DFT results

At the r2SCAN+U level, triclinic K2Co(SeO4)2·2H2O (P-1) shows a heat capacity Cv at 50 K of 72 J/(mol K), a heat capacity Cv at 100 K of 158 J/(mol K), a heat capacity Cv at 200 K of 258 J/(mol K), a heat capacity Cv at 298 K of 314 J/(mol K), a heat capacity Cv at 600 K of 391 J/(mol K) and a heat capacity Cv at 1000 K of 426 J/(mol K). At the r2SCAN+rVV10 level, Ba2SrI6 (P-62m) shows a heat capacity Cv at 50 K of 155.7 J/(mol K), a heat capacity Cv at 100 K of 202.5 J/(mol K), a heat capacity Cv at 200 K of 218.7 J/(mol K), a heat capacity Cv at 298 K of 222.3 J/(mol K), a heat capacity Cv at 600 K of 224.1 J/(mol K) and a heat capacity Cv at 1000 K of 224.1 J/(mol K). According to DFT (r2SCAN), monoclinic Sc2Se2S (C2/m) has a heat capacity Cv at 50 K of 29.0 J/(mol K), a heat capacity Cv at 100 K of 72.5 J/(mol K), a heat capacity Cv at 200 K of 106.5 J/(mol K), a heat capacity Cv at 298 K of 115.5 J/(mol K), a heat capacity Cv at 600 K of 122.5 J/(mol K) and a heat capacity Cv at 1000 K of 124.0 J/(mol K). According to r2SCAN+rVV10, orthorhombic Ba2Se3 (Cmc21) has a heat capacity Cv at 50 K of 68.5 J/(mol K), a heat capacity Cv at 100 K of 103.0 J/(mol K), a heat capacity Cv at 200 K of 118.5 J/(mol K), a heat capacity Cv at 298 K of 122.0 J/(mol K), a heat capacity Cv at 600 K of 124.0 J/(mol K) and a heat capacity Cv at 1000 K of 124.5 J/(mol K). At the DFT (r2SCAN) level, tetragonal Ta4Fe4Si7 (I4/mmm) shows a heat capacity Cv at 50 K of 52 J/(mol K), a heat capacity Cv at 100 K of 154 J/(mol K), a heat capacity Cv at 200 K of 278 J/(mol K), a heat capacity Cv at 298 K of 322 J/(mol K), a heat capacity Cv at 600 K of 360 J/(mol K) and a heat capacity Cv at 1000 K of 369 J/(mol K). According to DFT (r2SCAN), EuB4O7 (Pmn21) has a heat capacity Cv at 50 K of 17 J/(mol K), a heat capacity Cv at 100 K of 44 J/(mol K), a heat capacity Cv at 200 K of 102 J/(mol K), a heat capacity Cv at 298 K of 154 J/(mol K), a heat capacity Cv at 600 K of 240 J/(mol K) and a heat capacity Cv at 1000 K of 275 J/(mol K). At the DFT (r2SCAN) level, tetragonal Ti2Pt2InSb (I-42d) shows a heat capacity Cv at 50 K of 41.4 J/(mol K), a heat capacity Cv at 100 K of 94.8 J/(mol K), a heat capacity Cv at 200 K of 131.4 J/(mol K), a heat capacity Cv at 298 K of 141.0 J/(mol K), a heat capacity Cv at 600 K of 147.6 J/(mol K) and a heat capacity Cv at 1000 K of 148.8 J/(mol K). At the r2SCAN+U level, gasparite-(Ce) (cerous arsenate) (CeAsO4) shows a heat capacity Cv at 50 K of 23.4 J/(mol K), a heat capacity Cv at 100 K of 55.2 J/(mol K), a heat capacity Cv at 200 K of 91.8 J/(mol K), a heat capacity Cv at 298 K of 112.2 J/(mol K), a heat capacity Cv at 600 K of 136.8 J/(mol K) and a heat capacity Cv at 1000 K of 144.6 J/(mol K). According to r2SCAN+rVV10, K4BeP2 (R-3m) has a heat capacity Cv at 50 K of 67.9 J/(mol K), a heat capacity Cv at 100 K of 116.9 J/(mol K), a heat capacity Cv at 200 K of 148.4 J/(mol K), a heat capacity Cv at 298 K of 159.6 J/(mol K), a heat capacity Cv at 600 K of 169.4 J/(mol K) and a heat capacity Cv at 1000 K of 172.9 J/(mol K). At the r2SCAN+rVV10 level, trigonal Ca3TeSe2 (P-3m1) shows a heat capacity Cv at 50 K of 49.8 J/(mol K), a heat capacity Cv at 100 K of 104.4 J/(mol K), a heat capacity Cv at 200 K of 135.6 J/(mol K), a heat capacity Cv at 298 K of 142.8 J/(mol K), a heat capacity Cv at 600 K of 148.2 J/(mol K) and a heat capacity Cv at 1000 K of 148.8 J/(mol K). At the r2SCAN+U level, CaMnTi(PO4)3 (Cc) shows a heat capacity Cv at 50 K of 45 J/(mol K), a heat capacity Cv at 100 K of 121 J/(mol K), a heat capacity Cv at 200 K of 229 J/(mol K), a heat capacity Cv at 298 K of 295 J/(mol K), a heat capacity Cv at 600 K of 389 J/(mol K) and a heat capacity Cv at 1000 K of 425 J/(mol K). When Ta2AlC (P63/mmc) is measured, the heat capacity is 93.6 J/(mol K) (polycrystal, 298 K, experiment). At the DFT (r2SCAN) level, Ta2AlC MAX phase (P63/mmc) shows a heat capacity Cv at 50 K of 15.6 J/(mol K), a heat capacity Cv at 100 K of 43.2 J/(mol K), a heat capacity Cv at 200 K of 68.4 J/(mol K), a heat capacity Cv at 298 K of 80.8 J/(mol K), a heat capacity Cv at 600 K of 93.6 J/(mol K) and a heat capacity Cv at 1000 K of 97.6 J/(mol K). According to r2SCAN+U+rVV10, CsTiCl3 (C2/m) has a heat capacity Cv at 50 K of 48.5 J/(mol K), a heat capacity Cv at 100 K of 85.0 J/(mol K), a heat capacity Cv at 200 K of 111.0 J/(mol K), a heat capacity Cv at 298 K of 118.0 J/(mol K), a heat capacity Cv at 600 K of 123.0 J/(mol K) and a heat capacity Cv at 1000 K of 124.0 J/(mol K). At the r2SCAN+U level, monoclinic TlCrF4 (C2/c) shows a heat capacity Cv at 50 K of 38.4 J/(mol K), a heat capacity Cv at 100 K of 71.4 J/(mol K), a heat capacity Cv at 200 K of 109.2 J/(mol K), a heat capacity Cv at 298 K of 126.6 J/(mol K), a heat capacity Cv at 600 K of 142.8 J/(mol K) and a heat capacity Cv at 1000 K of 147.0 J/(mol K). According to DFT (r2SCAN), cubic LaCu3O4 (Pm-3n) has a heat capacity Cv at 50 K of 32.0 J/(mol K), a heat capacity Cv at 100 K of 84.8 J/(mol K), a heat capacity Cv at 200 K of 147.2 J/(mol K), a heat capacity Cv at 298 K of 172.0 J/(mol K), a heat capacity Cv at 600 K of 192.0 J/(mol K) and a heat capacity Cv at 1000 K of 196.8 J/(mol K). Experimentally, AlAs (F-43m) has a heat capacity of 43.2 J/(mol K) (300 K, handbook value). At the DFT (r2SCAN) level, B8 aluminium arsenide (AlAs) shows a heat capacity Cv at 50 K of 11.0 J/(mol K), a heat capacity Cv at 100 K of 28.4 J/(mol K), a heat capacity Cv at 200 K of 42.4 J/(mol K), a heat capacity Cv at 298 K of 46.2 J/(mol K), a heat capacity Cv at 600 K of 49.0 J/(mol K) and a heat capacity Cv at 1000 K of 49.6 J/(mol K). According to DFT (r2SCAN), HfTi7N8 (Fm-3m) has a heat capacity Cv at 50 K of 22 J/(mol K), a heat capacity Cv at 100 K of 99 J/(mol K), a heat capacity Cv at 200 K of 227 J/(mol K), a heat capacity Cv at 298 K of 298 J/(mol K), a heat capacity Cv at 600 K of 368 J/(mol K) and a heat capacity Cv at 1000 K of 387 J/(mol K). At the DFT (r2SCAN) level, tetragonal LaCoGe (P4/nmm) shows a heat capacity Cv at 50 K of 24.9 J/(mol K), a heat capacity Cv at 100 K of 52.5 J/(mol K), a heat capacity Cv at 200 K of 67.8 J/(mol K), a heat capacity Cv at 298 K of 71.7 J/(mol K), a heat capacity Cv at 600 K of 74.1 J/(mol K) and a heat capacity Cv at 1000 K of 74.4 J/(mol K). At the DFT (r2SCAN) level, orthorhombic TiO(SO4)·H2O (P212121) shows a heat capacity Cv at 50 K of 25 J/(mol K), a heat capacity Cv at 100 K of 62 J/(mol K), a heat capacity Cv at 200 K of 114 J/(mol K), a heat capacity Cv at 298 K of 148 J/(mol K), a heat capacity Cv at 600 K of 198 J/(mol K) and a heat capacity Cv at 1000 K of 221 J/(mol K). At the r2SCAN+rVV10 level, monoclinic BiSbTe3 (P21/m) shows a heat capacity Cv at 50 K of 79.0 J/(mol K), a heat capacity Cv at 100 K of 109.5 J/(mol K), a heat capacity Cv at 200 K of 120.5 J/(mol K), a heat capacity Cv at 298 K of 123.0 J/(mol K), a heat capacity Cv at 600 K of 124.0 J/(mol K) and a heat capacity Cv at 1000 K of 124.5 J/(mol K). According to DFT (r2SCAN), Bi2Al4O9 (Pbam) has a heat capacity Cv at 50 K of 36 J/(mol K), a heat capacity Cv at 100 K of 90 J/(mol K), a heat capacity Cv at 200 K of 196 J/(mol K), a heat capacity Cv at 298 K of 262 J/(mol K), a heat capacity Cv at 600 K of 338 J/(mol K) and a heat capacity Cv at 1000 K of 360 J/(mol K). According to DFT (r2SCAN), orthorhombic AgInZrS4 (Imma) has a heat capacity Cv at 50 K of 53.9 J/(mol K), a heat capacity Cv at 100 K of 102.9 J/(mol K), a heat capacity Cv at 200 K of 147.7 J/(mol K), a heat capacity Cv at 298 K of 161.0 J/(mol K), a heat capacity Cv at 600 K of 170.8 J/(mol K) and a heat capacity Cv at 1000 K of 173.6 J/(mol K). According to DFT (r2SCAN), TiCr2 (Fd-3m) has a heat capacity Cv at 50 K of 6.0 J/(mol K), a heat capacity Cv at 100 K of 29.7 J/(mol K), a heat capacity Cv at 200 K of 57.3 J/(mol K), a heat capacity Cv at 298 K of 66.0 J/(mol K), a heat capacity Cv at 600 K of 72.6 J/(mol K) and a heat capacity Cv at 1000 K of 74.1 J/(mol K). At the DFT (r2SCAN) level, trigonal BaCuTeO6 (P312) shows a heat capacity Cv at 50 K of 33.3 J/(mol K), a heat capacity Cv at 100 K of 74.7 J/(mol K), a heat capacity Cv at 200 K of 135.9 J/(mol K), a heat capacity Cv at 298 K of 171.0 J/(mol K), a heat capacity Cv at 600 K of 207.9 J/(mol K) and a heat capacity Cv at 1000 K of 217.8 J/(mol K).